Table 9. Ionization energy of some elements
Element	IE (kJ/mol)
vanadium	651
chromium	653
manganese	717
iron	762
cobalt	760
nickel	737